cubic cadmium sulphide (F-43m) (at a pressure of 4 GPa) was studied in Stillinger-Weber (force field), where its mean atomic volume equals 23.4 Å^3/atom. When CdS (F-43m) at ambient pressure is measured, the volume is 24.81 Å³/atom (diffraction).